Simulation summary

When open-framework Si (Si24) (Cmcm) is calculated with r2SCAN, the bulk modulus divided by modulus of rigidity is 1.53, the speed of longitudinal sound waves is 8.71 km s⁻¹, the speed of sound (transverse waves) is 5.15 km s⁻¹, the mean acoustic wave velocity is 5.70 km s⁻¹, the characteristic Debye temperature Θ is 618 K and the minimum phonon thermal conductivity is 1.4 W/m·K. Experimentally, Si (Fd-3m) has a longitudinal speed of sound of 8600 m/s, or 8.6 km/s. Experimentally, Si (cubic, Fd-3m) has a transverse speed of sound of 5.344 km/s (0 K). Experimentally, Si (phase not stated) has a Debye temperature of 645 K (low temperature limit). We ran PBEsol on GaHg2CuSe4 (I-4, No. 82) (+0.75% shear strain between [110] and [001]) (remark: without LO-TO splitting) and found that its highest-frequency Γ mode without LO–TO splitting is 238 cm⁻¹. We ran r2SCAN+rVV10 on C4H3BF2LiNO4 (Pnma) and found that its rate of change of the band gap with pressure is -17.7 meV/GPa, its computed band-gap deformation potential dE_g/d ln V is 0.29 eV, its computed change in the smallest direct energy gap per unit volumetric strain is 0.50 eV and its bulk modulus of elasticity is 16.4 GPa. We ran r2SCAN+rVV10 on PtRb2S2 (Immm, No. 71) and found that its 44 component of the elastic stiffness tensor in Voigt notation is 16.8 GPa, its 55 component of the elastic stiffness tensor in Voigt notation is 11.1 GPa and its 66 component of the elastic stiffness tensor in Voigt notation is 31.4 GPa. When InTlNaCl3 (P21/m, No. 11) is calculated with r2SCAN+rVV10, the effective mass of electrons along the crystallographic c axis is 0.10 m_0, the electron mass parallel to the b-axis is 1.8 m_0 and the electron effective mass perpendicular to the bc plane is 15 m_0. We ran r2SCAN+D3(BJ) on Sn2TiS3Se3 (P3m1, No. 156) and found that its lowest q = 0 optical phonon frequency ν_opt (minus sign if imaginary) is 20.14 cm⁻¹. When PdRh3 (I4/mmm, No. 139) is calculated with r2SCAN, the ab-plane electron-phonon resistivity at 300 K is 9.173 micro-ohm cm, the c-axis ρe-ph at 300 K is 13.69 micro-ohm cm, the electron-phonon coupling constant λ is 0.430 and the electron mean free path (EMFP) at 300 K is 5.396 nm. We ran r2SCAN on SrSc2O2 (I4/mmm) and found that its net magnetization is 0.00 Bohr magnetons per atom. When RhCoY2B2N2 (P-4m2, No. 115) is calculated with r2SCAN, the ρλ along the worst axis is 37.2 ×10⁻¹⁶ Ω m² and the current spin polarisation P is 4 %. We ran HSE06 + SOC on valence-band holes in Ba3Se2S (Immm, No. 71) and found that its maximum power factor per unit relaxation time (PF/τ) at 300 K is 18 ×10¹⁰ W/(m K² s), its maximum power factor per unit relaxation time (PF/τ) at 600 K is 42 ×10¹⁰ W/(m K² s) and its maximum power factor per unit relaxation time (PF/τ) at 900 K is 61 ×10¹⁰ W/(m K² s). When Zn8PdIr2 (Immm, No. 71) is calculated with r2SCAN, the rigidity modulus is 33.1 GPa, the Young's modulus of elasticity is 92.0 GPa, the Poisson's ratio (μ) is 0.39, the ρ_calc is 10.7 g cm⁻³, the bulk modulus of elasticity is 137 GPa and the AU is 2.9. We ran r2SCAN on Fe4TaZr5 (P4/mmm, No. 123) and found that its bulk modulus B0 is 123 GPa. We ran LDA on TlRb2Cl5 (I4mm, No. 107) and found that its C11 is 29.17 GPa, its C12 is 21.42 GPa, its C13 is 19.29 GPa, its C33 is 19.46 GPa and its C44 is -129.7 GPa. We ran r2SCAN on In5S7 (C2/m, No. 12) and found that its CIE 1976 lightness is 60, its a* (CIELAB colour) is -3, its CIE b* is 4 and its chroma (C*ab) is 5. We ran r2SCAN on HfZr2Co (Pnma) and found that its formation energy is -0.12 eV atom⁻¹. When CrLa2O6 (C2/c, No. 15) is calculated with GW (G₀W₀@PBEsol), the computed electronic band gap is 4.43 eV. In the lab, CrLa2O6 (C2/c) shows a band gap of 2.39 eV (powder, diffuse reflectance absorption edge). We ran r2SCAN+rVV10 on In5Bi3 (I4/mcm) and found that its unscreened Drude plasma frequency ħω_p is 4.21 eV, its smallest principal Drude plasma energy ħω_p is 3.79 eV, its localized surface plasmon resonance quality factor −ε1/ε2 at 633 nm is 1.3, its αs (opaque sample) is 18 %, its daylight transmittance of a 10 nm film is 13 % and its mean imaginary part of the interband dielectric function from 800 to 2500 nm is 107. When Cu4MgY (F-43m, No. 216) is calculated with r2SCAN, the bulk modulus B0 is 103 GPa. We ran r2SCAN on dinickel silicide (P4/nmm, No. 129) and found that its plasma frequency is 3.36 eV, its Fermi-surface rms average of vF is 5.45 ×10⁵ m/s, its ρ0 × λ is 25.5 ×10⁻¹⁶ Ω m², its lowest Drude plasma frequency is 3.06 eV, its ωp,max is 3.50 eV and its product of resistivity and electron mean free path along the most favourable axis is 22.9 ×10⁻¹⁶ Ω m². In the lab, Ni2Si (Pnma) shows a plasma energy of 2.4 eV (optical). When AgPdNb4 (Cmmm, No. 65) (on the lattice of Zr4PdAg) is calculated with r2SCAN, the lowest q = 0 optical phonon frequency ν_opt (minus sign if imaginary) is -194.9 cm⁻¹. When Rb3NiO2 (P42/mnm) is calculated with r2SCAN+rVV10, the rigidity modulus is 12.7 GPa, the Young's modulus of elasticity is 33.7 GPa, the Poisson's ratio (μ) is 0.33, the ρ_calc is 4.11 g cm⁻³, the bulk modulus of elasticity is 30.5 GPa and the AU is 1.5. When SnLa4AsS2 (P2/m, No. 10) is calculated with r2SCAN+rVV10, the CIE 1976 lightness is 62, the a* (CIELAB colour) is 2, the CIE b* is -3 and the chroma (C*ab) is 4. When CuMg2La (Cmcm, No. 63) is calculated with r2SCAN, the average volume per atom is 23.4 Å³ per atom. When substitutional zinc on the iron site in strontium iron niobate (Fm-3m, No. 225) (1 in 4) is calculated with TASK (remark: not the ground state; doubtful: the moment doesn't fit the electron count, so bands are partly filled on this k-mesh), the total magnetization of the cell is 14.34 μ_B and the largest local magnetic moment (spin contribution) is 4.108 μ_B.